Simulation summary

* SnCaLi [P-6m2, hexagonal]: PBEsol+SOC dimensionless electron–phonon coupling (EPC) strength λ 0.27, relative contribution of the three lowest phonon branches to λ 26 %, superconducting critical temperature Tc 0.00 K, superconducting critical temperature Tc (anisotropic calculation) 0.00 K, electronic heat capacity coefficient renormalised by electron-phonon coupling 3.0 mJ/(K² mol of formula units), Fermi-level density of states g(EF) summed over spin 0.34 per eV per atom
* TiCaSiO5 [C2/c, monoclinic], N_O center, 8f site, fractional coordinates 0.1, 0.21, 0.62: r2SCAN with HSE06 band edges (remark: further charges may be stable) PL FWHM (300 K, electron capture, initial charge 0) 0.81 eV
* GaPoBr [P2_1/c, monoclinic], H_i center: r2SCAN+rVV10 with HSE06 band edges ZPL position for electron capture by a center of charge 0 1.38 eV, dFC (electron capture, initial charge state 0) 0.41 eV, mean energy of the phonons coupled to electron capture by a center of charge 0 36 meV, classical ΔEb for nonradiative electron capture at charge 0 0.57 eV, photoluminescence peak energy for radiative recombination of a conduction-band electron with the defect in charge state 0 0.97 eV, PL FWHM (300 K, electron capture, initial charge 0) 0.37 eV
* CrSbF10 [P2_1/c, monoclinic]: r2SCAN+U+rVV10 shifted to the HSE06 gap RI (long-wavelength limit) 1.62, electronic dielectric constant 2.63, refractive index at 589 nm 1.65, birefringence Δn at long wavelengths 0.095, refractive-index anisotropy at 589 nm 0.106, Abbe number Vd 27
* Hf4Ni15Al [P4/mmm]: DFT (r2SCAN) atomic volume 12 Å³ per atom
* Zn2CoTi3 [P4/mmm, tetragonal]: DFT (PBEsol) atomic volume 14 Å³ per atom
* spinel Y2CdS4 [Fd-3m]: revTPSS electron band mass 0.23 mₑ
* wurtz-stannite GaCd2AgS4, -3.6% [001] uniaxial strain, lateral dimensions fixed: HSE12s calculated energy gap 2.5 eV; vs lab value: unstrained GaCd2AgS4 (orthorhombic, Pmn21): optical gap = 2.15 eV (300 K)
* zinc-blende SiGe [F-43m, cubic], (110) biaxial strain, ε = +1.2%: DFT (PBEsol) atomic volume 22 Å³ per atom
* Al2IrCr [Fm-3m, cubic], (110) facet, film thickness 6.4 Å: BEEF-vdW magnetization M 0.9 μ_B/atom
* FeSnP2O8 [P2_1/m, monoclinic]: r2SCAN+U 1D u_rms(Fe) at 0 K 0.045 Å, 1D u_rms(Sn) at 0 K 0.032 Å, 1D u_rms(P) at 0 K 0.040 Å, 1D u_rms(O) at 0 K 0.057 Å
* δ-TaN [Fm-3m], neutral Ta vacancy, Ta-rich: DFT (r2SCAN) (remark: Another defect let the crystal relax to a form that is 58 meV per atom lower, so the crystal is unstable at 0 K, and these numbers are for the undistorted form) formation energy without structural relaxation -1.26 eV, change in total magnetic moment 0.0 μ_B
* Ga2Sc4CN [P-3m1, trigonal]: DFT (r2SCAN) shear modulus 73.0 GPa, elastic modulus 178 GPa, Poisson ratio 0.22, mass density 4.36 g/cm³, bulk modulus (K) 106 GPa, universal anisotropy index A^U 0.03
* GaAgCl3Br [P1, triclinic], +2% [100] uniaxial strain: HSE06+BSE ground-state direct-exciton binding energy 1.265 eV, excitation energy of the lowest-lying bright excitonic state 3.474 eV, refractive index n at 589 nm with electron-hole interaction 1.854
* RbBS3 [P2_1/c, monoclinic], for T = 600 K: DFT (r2SCAN) intragranular κ_lat along the a axis (grain size 100 nm) 0.34 W/(m K), κL along b in a single 100 nm grain 0.32 W/(m K), intragrain lattice thermal conductivity along c for a grain size of 100 nm 1.1 W/(m K)
* InAu6Sb [I4/mmm, tetragonal]: DFT (r2SCAN) shear modulus 20.7 GPa, elastic modulus 58.5 GPa, Poisson ratio 0.41, mass density 15.2 g/cm³, bulk modulus (K) 107 GPa, universal anisotropy index A^U 2.0
* Fe2ZrP2 [I4/mmm, tetragonal], (001) facet, slab: large: DFT (r2SCAN) Ead of H using r²SCAN -0.60 eV, Ead of N using r²SCAN -1.23 eV, r2SCAN-calculated ΔΔE_ads(H − N) 0.63 eV
* Ga2Ta5C3 [R-3m, rhombohedral]: DFT (r2SCAN) free-carrier plasma energy without interband screening 3.30 eV, smallest principal value of unscreened ħω_p 1.62 eV, lowest-energy plasmon 22.19 eV, fraction of incident sunlight absorbed by an opaque specimen 44 %, fraction of daylight transmitted by a 10-nm-thick film 16 %, width of the energy range where the principal components of Re ε differ in sign 0.00 eV
* MgCN2 [P6_3/mmc, hexagonal], Si_N center: r2SCAN with HSE06 band edges (remark: further charges may be stable) charge-state transition level (+3/+1) referenced to the VBM 1.42 eV, charge-state transition level (+3/+1) under the CBM 3.55 eV, charge-state transition level (0/−1) referenced to the VBM 3.32 eV, charge-state transition level (0/−1) under the CBM 1.65 eV
* Al3Zn2Ba [P6/mmm, hexagonal]: DFT (r2SCAN) reflectance at 450 nm 68 %, reflectance at 550 nm 68 %, reflectance at 633 nm 66 %, reflectance at 650 nm 66 %
* SnIrNb [F-43m, cubic]: HSE06+SOC intrinsic σ/τ at 900 K 0.0087 ×10¹⁸ per Ω m s
* TaAuO3 [R-3c, rhombohedral]: hybrid DFT (HSE06) wavenumber of the lowest-lying optical phonon at the Brillouin zone centre (negative if imaginary) -66.44 1/cm
* amorphous Tb2O3 on GaN: dielectric-dependent PBE0 (remark: a learned potential made the glass; 4f levels left out) calculated dielectric film band gap (Eg) 5.160 eV
* CdCaSi [P6_3/mmc, hexagonal]: PET-OMat-S (machine-learned potential) elastic stiffness coefficient c44 43.73 GPa, ν_VRH 0.179, longitudinal sound speed in the polycrystalline material 4.832 km s⁻¹, shear sound speed (polycrystalline) 3.020 km s⁻¹, Debye temperature from elastic wave velocities 346.1 K
* Ba2DyBiO6 [Fm-3m], holes: hybrid DFT (HSE06) S (900 K, doping 1e+18 cm⁻³) 887 uV/K, S (900 K, doping 1e+19 cm⁻³) 689 uV/K, S (900 K, doping 1e+20 cm⁻³) 490 uV/K, S (900 K, doping 1e+21 cm⁻³) 292 uV/K
* RuPdF5 [P-1, triclinic]: DFT (r2SCAN) μ_Pd 1.16 μ_B
* YSnF7 [P21/c]: DFT (r2SCAN) C11 98.7 GPa, C12 24.1 GPa, C13 42.5 GPa, C22 71.8 GPa, C23 42.4 GPa, C33 108 GPa
* Cr4Zr2Si5 [Ibam, orthorhombic], (101) facet, outermost layer Si, subsurface Zr and Si: DFT (r2SCAN) electron work function 4.1 eV
* AlPSe2S2 [P222], electrons: r2SCAN+SOC S (900 K, doping 1e+18 cm⁻³) -707 uV/K, S (900 K, doping 1e+19 cm⁻³) -508 uV/K, S (900 K, doping 1e+20 cm⁻³) -312 uV/K, S (900 K, doping 1e+21 cm⁻³) -122 uV/K
* ScMg5Au6 [Immm]: DFT (r2SCAN) C44 51.4 GPa, C55 17.9 GPa, C66 53.4 GPa
* Ca3SiO [Pnma, orthorhombic]: DFT (r2SCAN) average partial charge on calcium by Bader partitioning 1.37 e, average partial charge on silicon by Bader partitioning -2.55 e, average partial charge on oxygen by Bader partitioning -1.55 e
* C18H8N4O2 [C2/m, monoclinic], at 4 GPa: r2SCAN+D4 atomic volume 8 Å³ per atom; vs lab value: C18H8N4O2 (C2/m) at ambient pressure: volume = 10.04 Å³/atom (296 K, diffraction)